Ir1 Mn1 O4 (#65) by DFT-r2SCAN => density ρ 8.57 g cm⁻³, energy relative to competing phases 35 meV per atom, crystal binding energy relative to isolated atoms 5.06 eV/atom, N(EF) 0.26 per eV per atom
Si3 Ti5 (#140) by DFT-r2SCAN => pressure coefficient dω/dp of the highest optical phonon 3.7 cm-1/GPa, Gruneisen parameter of the highest phonon mode 1.13, lowest Grüneisen parameter among modes from 50 cm-1 upward 0.6, bulk modulus (K) 139 GPa; vs observed: Si3 Ti5 (P63/mcm): bulk modulus = 140 GPa (single crystal, Hill average of elastic constants measured by resonance)
Ag1 Au7 Cu4 (#2) by DFT-r2SCAN => partial DOS of Cu 3d states at EF per eV and Cu atom 0.099, partial DOS of Ag 4d states at EF per eV and Ag atom 0.049, partial DOS of Au 5d states at EF per eV and Au atom 0.074
C15 HfZn2 (Fd-3m) by HSEsol => lattice constant a 7.275 angstrom; vs observed: a = 7.32 Å (diffraction)
As1 Ge1 La4 Se2 (#65) by DFT-r2SCAN => calculated VBM–CBM gap 0.0 eV
As1 K3 Nb2 Se11 (#9) by r2SCAN+rVV10 => formation enthalpy -0.9 eV/atom
Ba1 Ni4 O8 (#166) by r2SCAN+U => average Ba Bader charge 1.70 e, average Ni Bader charge 1.48 e, average O Bader charge -0.95 e
Al3GaPAsSb2 (Amm2) by SevenNet-0 (machine-learned potential) => formation enthalpy -0.3 eV/atom
diamond cubic Si (Fd-3m), P on Si's site next to a vacancy of Si by DFT-r2SCAN => association energy (> 0 is attractive) for P_Si^{1+} + V_Si^{0} ⇌ (P_Si-V_Si)^{1+} 0.82 eV, association energy (> 0 is attractive) for P_Si^{1+} + V_Si^{1-} ⇌ (P_Si-V_Si)^{0} 1.23 eV
Al1 Nb1 O12 P2 S1 (#9) by r2SCAN shifted to the HSE06 gap => long-wavelength index of refraction 1.72, optical permittivity ε_opt 2.95, optical constant n at 589 nm 1.75, Δn (long-wavelength limit) 0.049, birefringence (λ = 589 nm) 0.058, Vd 28
Cd5 S2 Se1 Te2 (#107), P = 2 GPa by DFT-PBEsol => density of states N(E) averaged over approximately EF ± 0.2 eV 0.194 states/eV per atom
Co2 Ge2 Nb1 V1 (#6) by DFT-r2SCAN => ΔE(VB1–VB2) 0.00 eV
I3 Np1 (#63), two-dimensional crystal, N = 2 layers by r2SCAN+D3(BJ) => maximum atom-resolved spin moment 3.867 μB
Ca3 Ga2 N4 (#15), Ga on the N site (Ga_N), Wyckoff site 8f, x = 0.12, y = 0.33, z = 0.02, optimal growth conditions for forming this defect by r2SCAN with HSE06 band edges (remark: further charges may be stable) => charge-state +2 formation energy (EF at the VB maximum) 2.36 eV, charge-state +1 formation energy (EF at the VB maximum) 3.20 eV, charge-state 0 formation energy (EF at the VB maximum) 4.45 eV, charge-state -1 formation energy (EF at the VB maximum) 6.22 eV
Ag1 Cu1 Hf4 (#123) by DFT-r2SCAN => real dielectric function ε1(633 nm) 2.7, Im(ε) at 633 nm 19
Fe1 Ir3 Zr2 (#166) by DFT-r2SCAN => elastic constant C11 396 GPa, elastic constant C12 129 GPa, elastic constant C13 150 GPa, elastic constant C33 404 GPa, elastic constant C44 81.8 GPa, elastic constant C14 10.3 GPa
O8 V3 Zn2 (#2) by r2SCAN+U => mh at 36° to the (100) plane normal 2.7 m_e, m* of holes at 15° from the normal to (001) 3.4 m_e, valence-band hole effective mass at an angle of 37° to a 26 m_e
Li6 O6 Te1 (#148) by DFT-r2SCAN => mean Li Bader volume 3.1 Å3, mean Te Bader volume 8.3 Å3, mean O Bader volume 16.2 Å3
Al2 In3 P4 Sb1 (#44), -0.8% uniaxial deformation along [100] by DFT-r2SCAN => lowest Γ-point phonon frequency excluding acoustic modes (imaginary reported as negative) 45.40 cm-1
Mg8Ir2Ga (C2/m) by DFT-r2SCAN => L* 84, redness (a*) 0.00, b* 2, chroma C* 2
B20 FeGe (#198) by DFT-r2SCAN => λ_dip (reflectance) 400 nm, reflectance at the dip 46 %
Hf1 O4 Zr1 (#115), Zr-site Al (Al_Zr) by DFT-HSE06 => trap level Et − Ev (1+/1−) 1.46 eV, trap depth Ec − Et (1+/1−) 4.49 eV
Yb(H2PO2)3 (C2/m) by r2SCAN+rVV10 shifted to the HSE06 gap => direct absorption onset at α = 1 μm⁻¹ 4.98 eV, calculated optical absorption onset relative to Eg 0.17 eV, direct absorption onset at α = 10 μm⁻¹ 10.25 eV, direct optical absorption coefficient α at λ = 589 nm 0.00 per μm, photovoltaic efficiency limit of a 0.5 μm film from direct optical transitions 0.0 %
Cu3(OH)2F4 (P21/c) by DFT-r2SCAN => valence-band hole effective mass at an angle of 6° to a 2.8 m_e, m* of holes at 6° from the normal to (001) 7.4 m_e, b-axis hole mass mh,b 12 m_e